{"formula": "monoclinic InRb3Cs2Cl6", "sg": "C2/m", "xc": "r2SCAN+rVV10", "mean net atomic charge of Cs from Bader analysis [e]": 0.85, "mean net atomic charge of Rb from Bader analysis [e]": 0.85, "mean net atomic charge of In from Bader analysis [e]": 0.78, "mean net atomic charge of Cl from Bader analysis [e]": -0.84}
{"formula": "Y3Fe2Ni4", "sg": "C2/m", "xc": "DFT-r2SCAN", "nearest-neighbour Fe–Ni distance [Å]": 2.37, "nearest-neighbour Y–Ni distance [Å]": 2.76}
{"formula": "Na2AgPbF6", "sg": "R3", "xc": "DFT-r2SCAN", "orbital-resolved DOS at E_F for Ag 4d (eV⁻¹ per Ag atom)": 0.68, "orbital-resolved DOS at E_F for Pb 6s (eV⁻¹ per Pb atom)": 0.68, "orbital-resolved DOS at E_F for Pb 6p (eV⁻¹ per Pb atom)": 0.034, "orbital-resolved DOS at E_F for F 2p (eV⁻¹ per F atom)": 0.21}
{"formula": "hexagonal Ni6Ge2P", "sg": "P-62m", "xc": "DFT-r2SCAN", "bulk resistivity times mean free path along the axis where the product is largest [×10⁻¹⁶ Ω m²]": 25.8}
{"formula": "tetragonal NiK2Sr2O2Se2", "sg": "I4/mmm", "xc": "DFT-PBEsol", "crystal density [g/cm^3]": 4.578, "average nearest-neighbor distance [Å]": 2.584, "unit-cell edge length a [Å]": 4.080, "unit-cell edge length c [Å]": 21.88, "mean K-site bond distance (CN = 8) [Å]": 2.981}
{"formula": "tetragonal Fe6GeSi", "sg": "P4/mmm", "case": "(001) slab, terminated by half a layer of FeGe, with 2 Fe beneath", "xc": "DFT-r2SCAN", "surface energy σ [J/m^2]": 2.17}
{"formula": "tetragonal Zn2Hg2CdSe5", "sg": "I-4m2", "xc": "DFT-r2SCAN", "remark": "without LO-TO splitting", "highest phonon wavenumber at q = 0 (without LO–TO splitting) [cm-1]": 214}
{"formula": "monoclinic La3B2N5", "sg": "P21/c", "case": "neutral nitrogen vacancy, Wyckoff 4e, x = 0.05, y = 0.24, z = 0.88, nitrogen-rich growth conditions", "xc": "DFT-r2SCAN", "defect formation enthalpy ΔH_f [eV]": 3.13}
{"formula": "Aurivillius-phase SBT", "sg": "Cmc21", "case": "oxygen vacancy, under growth conditions most conducive to the defect, on the 4a site at (0, 0.21, 0.48)", "xc": "r2SCAN with HSE06 band edges", "remark": "further charges may be stable", "defect formation energy with E_F halfway between the VBM and CBM [eV]": -0.01}
{"formula": "hexagonal molybdenum phosphide", "case": "+1.5% (0001) biaxial strain", "xc": "DFT-HSE06", "calculated band gap [eV]": 0.00, "measured": "unstrained MoP (P-6m2): band gap = 0 eV (a metal, no gap)"}
{"formula": "orthorhombic CaCl2·2H2O", "sg": "Pbcn", "case": "hole-type charge carriers", "xc": "HSE06+SOC", "S (900 K, doping 1e+18 cm⁻³) [μV K⁻¹]": 831, "S (900 K, doping 1e+19 cm⁻³) [μV K⁻¹]": 633, "S (900 K, doping 1e+20 cm⁻³) [μV K⁻¹]": 434, "S (900 K, doping 1e+21 cm⁻³) [μV K⁻¹]": 232}
{"formula": "In2GeI4", "sg": "C2/m", "xc": "DFT-PBEsol", "directionally averaged hole effective mass (harmonic mean) [m_e]": 0.343, "Voigt–Reuss–Hill shear modulus [GPa]": 7.26, "Young's modulus E in the Hill approximation [GPa]": 18.76, "Poisson's ratio (Voigt–Reuss–Hill average)": 0.291, "aggregate compressional wave velocity V_P [km/s]": 2.135}
{"formula": "Dy3GaS6", "sg": "Cmc21", "case": "at 600 K", "xc": "DFT-r2SCAN", "lattice thermal conductivity along the a axis [W/(m K)]": 1.8, "κ_lat (b axis) [W/(m K)]": 1.4, "κ_L along c [W/(m K)]": 1.9}
{"formula": "La4AuSeS2", "sg": "P2/m", "xc": "r2SCAN+rVV10", "average volume of lanthanum atoms by Bader partitioning [Å³]": 23.0, "average volume of gold atoms by Bader partitioning [Å³]": 35.9, "average volume of selenium atoms by Bader partitioning [Å³]": 32.4, "average volume of sulfur atoms by Bader partitioning [Å³]": 28.4}
{"formula": "In2TeSe", "sg": "Cm", "case": "sheet, 1 layer", "xc": "MGGAC", "remark": "doubtful", "surface EA [eV]": 3.55}
{"formula": "nickelbischofite (NiCl2·6H2O)", "xc": "r2SCAN+U+rVV10", "n(Ni 3d) per atom summed over filled states": 8.2, "occupied Ni 3d band centre relative to the VBM [eV]": -2.10, "n(O 2p) per atom summed over filled states": 5.0, "occupied O 2p band centre relative to the VBM [eV]": -4.18, "n(H 1s) per atom summed over filled states": 0.4, "occupied H 1s band centre relative to the VBM [eV]": -6.96}
{"formula": "monoclinic C8H3NOS2", "sg": "P21/c", "xc": "r2SCAN+rVV10", "nearest-neighbour C–H distance [Å]": 1.08, "nearest-neighbour C–N distance [Å]": 1.16, "nearest-neighbour C–O distance [Å]": 1.20, "distance between nearest carbon atoms [Å]": 1.39, "nearest-neighbour C–S distance [Å]": 1.73}
{"formula": "monoclinic ScSb5Se6Te3", "sg": "Cm", "case": "2D form, layer count 2", "xc": "r2SCAN+D3(BJ)", "remark": "doubtful", "surface EA [eV]": 3.77}
{"formula": "tetragonal Rh5RuLa8", "sg": "I-4", "xc": "DFT-r2SCAN", "mean atomic volume [Å3/atom]": 25.8}
{"formula": "LiZrNiIn", "sg": "P4222", "xc": "MACE-MPA-0 (machine-learned potential)", "E_f [eV/atom]": -0.18}
{"formula": "C22H24N4O4Zn", "sg": "P-1", "xc": "r2SCAN+rVV10", "m_h* at 5° from [1−10] [m_e]": 26}
{"formula": "orthorhombic AlRbBr4", "sg": "Pnma", "xc": "r2SCAN+rVV10", "conduction-band effective mass along b [m_e]": 0.35, "effective mass of electrons along the crystallographic c axis [m_e]": 0.38, "electron effective mass along [100] [m_e]": 0.41}
{"formula": "monoclinic Ca3SrSi2", "sg": "P21/m", "xc": "DFT-r2SCAN", "bulk modulus K [GPa]": 38}
{"formula": "CdC12N2H10Br2", "sg": "P-1", "xc": "r2SCAN+rVV10", "V_zz(Br) [×10²¹ V/m²]": -13.6, "η_Q(Br)": 0.16, "modulus of the bromine nuclear quadrupole coupling e²Qq/h [MHz]": 102, "highest NQR transition frequency for Br [MHz]": 51.1}
{"formula": "Al2BP3", "sg": "Imm2", "case": "(100) surface, 7.2 Å film", "xc": "SevenNet-0+D3(BJ) (machine-learned potential)", "surface energy σ [J/m^2]": 1.06}
{"formula": "amorphous GeO2", "case": "interstitial nitrogen, site-averaged, E_F − E_VBM = 0, N2 molecules as the reservoir", "xc": "DFT-r2SCAN", "remark": "the same calculation in HSE06 failed its lab check; a learned potential made the glass", "ΔH_f of the defect, charge state +1 [eV]": 1.82, "ΔH_f of the defect, charge state 0 [eV]": 3.31, "ΔH_f of the defect, charge state -1 [eV]": 6.24, "ΔH_f of the defect, charge state -2 [eV]": 10.47}
{"formula": "Pt3Cd", "sg": "Cmmm", "case": "on the lattice of Pt3In", "xc": "DFT-PBEsol", "resistivity ρ at 300 K [μΩ-cm]": 10.8}
{"formula": "tetragonal GaRuBaP", "sg": "P4/nmm", "xc": "DFT-r2SCAN", "remark": "elastically unstable", "stiffness coefficient c11 [GPa]": 114, "stiffness coefficient c12 [GPa]": 48.2, "stiffness coefficient c13 [GPa]": 31.1, "stiffness coefficient c33 [GPa]": 94.2, "stiffness coefficient c44 [GPa]": -16.5, "stiffness coefficient c66 [GPa]": 65.9}
{"formula": "hexagonal Cd5Au", "sg": "P-62m", "case": "lattice fixed to that of AuAg5", "xc": "DFT-r2SCAN", "density of states within about 0.2 eV of the Fermi energy [states/eV per atom]": 0.234, "unscreened plasma energy averaged over polarisation directions [eV]": 7.564, "ħω_p,ab [eV]": 6.907, "free-carrier plasma energy in the c direction [eV]": 8.730, "directionally averaged resistivity–mean free path product [10⁻¹⁶ Ω m²]": 11.91, "in-plane ρλ product [10⁻¹⁶ Ω m²]": 14.11}
{"formula": "Co4Ga", "sg": "I4/m", "xc": "DFT-r2SCAN", "ε_2^inter(0.5 eV)": 51, "ε_2^inter(0.75 eV)": 29, "ε_2^inter(1 eV)": 29, "ε_2^inter(1.25 eV)": 27, "ε_2^inter(1.5 eV)": 22, "ε_2^inter(2 eV)": 17}
{"formula": "KSmSe2", "sg": "R-3m", "case": "at 300 K", "xc": "r2SCAN+rVV10", "median free path of the heat carriers [nm]": 21, "median velocity of the phonons responsible for heat conduction [km/s]": 1.8, "κ-weighted median phonon relaxation time [ps]": 12}
{"formula": "hexagonal AuRbCsH3", "sg": "P63/mmc", "xc": "DFT-r2SCAN", "E_hull [meV atom⁻¹]": 42, "atomisation energy per atom [eV/atom]": 2.24, "crystal density [g/cm^3]": 4.80, "E_form (SOC) [eV/atom]": -0.270}